Simulation summary

F₆NO₂Ru (Cmmm), at 6 GPa
functional: SevenNet-0+D3(BJ) (machine-learned potential)
lowest optical phonon frequency at Γ (imaginary shown as negative): -77.82 cm-1

PdRuZn₂ (Fm3̄m)
functional: DFT-PBEsol
E_form: -0.19 eV/atom

agmantinite (Ag₂MnS₄Sn), at 300 K
functional: DFT-r2SCAN
phonon thermal conductivity along the a axis: 1.2 W/(m K)
lattice thermal conductivity along [010]: 0.80 W/(m K)
lattice thermal conductivity along [001]: 0.96 W/(m K)

glassy La₂O₃-Nb₂O₅-SiO₂-Bi₂O₃ (molar ratio 42.7:16.2:29.1:12)
functional: r²SCAN+rVV10
remark: a learned potential made the glass; this method failed its lab check; its conductivities tend to be low
thermal conductivity (Allen-Feldman, 600 K): 0.703 W/(m K)

FeGeMn (P6̄2m), neutral manganese-site vacancy, 27-atom cell
functional: DFT-PBEsol
N(E) within ~0.4 eV of EF: 0.876 states/eV per atom
spin polarization near the Fermi level: -15.87 %
total spin magnetic moment of the cell: 37.58 Bohr magnetons
largest single-site spin moment (m_max): 2.953 Bohr magnetons

MoNbTaW (Cmm2)
functional: DFT-PBEsol
bulk elastic modulus: 247 GPa

BaAg2Al6 (P4/mmm)
functional: DFT-r2SCAN
hyperbolic spectral bandwidth Δ(ħω): 0.26 eV
mean imaginary part of the interband dielectric function from 800 to 2500 nm: 49

CoCu₃F₁₂Fr₂ (C2/m)
functional: r²SCAN+U
Cu 3d partial density of states at the Fermi level per eV per Cu atom: 0.25
Co 3d partial density of states at the Fermi level per eV per Co atom: 0.003
F 2p partial density of states at the Fermi level per eV per F atom: 0.029

aluminum phosphide/AlₓGa₁₋ₓP (x = 0.625) heterostructure grown on GaP(001)
functional: HSE06 + spin-orbit coupling
conduction-band offset (Al₀.₆₂₅Ga₀.₃₇₅P minus AlP): 0.224 eV
valence-band offset (AlP minus Al₀.₆₂₅Ga₀.₃₇₅P): -0.223 eV
calculated band gap of AlP: 2.204 eV
calculated band gap of Al₀.₆₂₅Ga₀.₃₇₅P: 2.206 eV

Ge₂HfO₈Ti (Cmm2)
functional: PBE0
calculated band gap: 4.30 eV

Mn₄PtZr₅ (P4/mmm)
functional: DFT-r2SCAN
density of electronic states at εF: 1.12 per eV per atom

Ti2SnC MAX phase (P63/mmc)
functional: LAK
a: 3.193 angstrom
lattice constant c: 13.850 angstrom
lab value: a = 3.163, c = 13.675 Å

Ti2Cl3Br3 (Amm2)
functional: PBEsol+DMFT
highest long-lived on-site d-electron moment in the paramagnetic (PM) phase: 0.519 Bohr magnetons
max. d-shell μ_inst: 1.428 Bohr magnetons
mass enhancement m*/m: 1.592

Au₃In₄ (C2/m)
functional: SevenNet-0 (machine-learned potential)
remark: without LO-TO splitting
highest optical phonon frequency at Γ: 112 cm-1

S₅SrU₂ (P2₁/c)
functional: DFT-HSE06
calculated band gap: 1.67 eV

strontium zinc oxide (001)/zinc oxide (0001)A interface
functional: r²SCAN+rVV10
work of separation W_sep: 2.21 J/m^2
closest atomic contact across the interface: 1.92 angstrom
dipole-induced potential shift at the interface: 0.117 eV

HgS₃Zn₂ (Fdd2), native zinc interstitial, in the growth that favours it most
functional: r²SCAN with HSE06 band edges
charge-state +2 formation energy (EF at the VB maximum): -0.28 eV
charge-state 0 formation energy (EF at the VB maximum): 3.72 eV

HgPb₂S₅Sn₂ (Cm)
functional: BEEF-vdW
mean atomic volume: 27.2 Å^3/atom

In5As3S3 (Pmm2), holes
functional: r²SCAN + spin-orbit coupling
remark: The undoped crystal's own electrons and holes change the coefficient by 10 μV/K or more up to 10¹⁸ per cm³ at 900 K, and the second set's often at heavier doping and lower temperature too. Those values hang on the gap, and on giving electrons and holes the same relaxation time. r2SCAN usually makes a gap too narrow. HSE06 gives these bands a gap of 0.98 eV
thermopower at 900 K for a doping level of 1e+18 cm⁻³: 290 uV/K
thermopower at 900 K for a doping level of 1e+19 cm⁻³: 359 uV/K
thermopower at 900 K for a doping level of 1e+20 cm⁻³: 178 uV/K
thermopower at 900 K for a doping level of 1e+21 cm⁻³: 81 uV/K

MgSb2F12 (P-1), Mg migration by the interstitial mechanism, charge: 2, path: the easiest that leads in all three directions
functional: r²SCAN+rVV10 on a learned potential's paths
energy barrier for 3D migration: 2.75 eV

FLa₂NSe (C2/m), at 300 K
functional: DFT-r2SCAN
cutoff frequency for 50% of the phonon heat transport: 48 cm-1
cutoff frequency for 90% of the phonon heat transport: 146 cm-1

Cu₂HgO₄ (I4₁/a)
functional: DFT-r2SCAN
elastic compliance sum S11 + S12 at 0 K: 5.81 1/TPa
S13 at 0 K: -2.42 1/TPa
S33 at 0 K: 5.60 1/TPa

Zr₃GeO₈ (001)/body-centered cubic tungsten (100) interface
functional: r²SCAN+rVV10
remark: an idealized interface; this method failed its lab check
inverse areal capacitance of the interface with ions free to relax: -0.1 m²/F
added EOT (electronic + ionic response): 0.0 angstrom

As₂BaCu₄ (Cmmm), +2.4% biaxial strain in the (100) plane, other dimensions held
functional: DFT-HSE06
remark: doubtful
total energy per atom referenced to zero strain: 9.860 meV per atom

wurtzite BeS
functional: DFT-PBEsol
lowest optical phonon frequency at Γ (imaginary shown as negative): 156.4 cm-1
mean phonon thermal conductivity κph at a temperature of 300 K: 152.3 W/(m K)
lattice thermal conductivity perpendicular to the c axis at 300 K: 156.8 W/(m K)
lattice thermal conductivity in the c direction at 300 K: 143.2 W/(m K)
isotopically pure lattice thermal conductivity κ_pure at 300 K, averaged over x, y and z: 166.0 W/(m K)

Cu₄HfZn (F4̄3m), neutral hafnium-site vacancy, 24-atom cell, from the pure elements
functional: PET-OMat-S (machine-learned potential)
energy of formation: 2.29 eV

α-quartz GeO2 (P3121), O vacancy
functional: DFT-HSE06
metastable (2+/+) charge transition level above the VBM: 3.19 eV
metastable (2+/+) charge transition level below the CBM: 2.27 eV
metastable (+/0) charge transition level above the VBM: 1.81 eV
metastable (+/0) charge transition level below the CBM: 3.66 eV

F₆MgMn (R3̄)
functional: r²SCAN+U
Pugh ratio (K/G): 0.85
longitudinal wave speed cL: 4.93 km/s
transverse wave speed cT: 3.33 km/s
vm: 3.64 km/s
Debye temperature θD: 477 K
κL,min: 1.3 W/(m K)

Ba₂InLaSe₄(111) slab (P2/m), outermost layer Se, subsurface Ba₂LaInSe₂, from the bulk band edges
functional: r²SCAN+rVV10
surface ionization potential: 3.31 eV

Al₂₀Cr₂U (Fd3̄m)
functional: DFT-r2SCAN
electric field gradient Vzz at U: 0.00 ×10²¹ V/m²
electric field gradient Vzz at Cr: -2.52 ×10²¹ V/m²
η of the EFG at Cr: 0.00
Cr quadrupolar coupling magnitude: 9.13 MHz
highest nuclear quadrupole resonance frequency of chromium: 4.56 MHz

Ge₃NiPt₅ (Amm2)
functional: DFT-PBEsol
mean atomic volume: 14.7 Å^3/atom

Cu₃PSSe₃ (Cm), hole transport
functional: HSE06 + spin-orbit coupling
maximum power factor per unit relaxation time (PF/τ) for Seebeck magnitudes ≥ 100 μV/K at 300 K: 9.6 ×10¹⁰ W/(m K² s)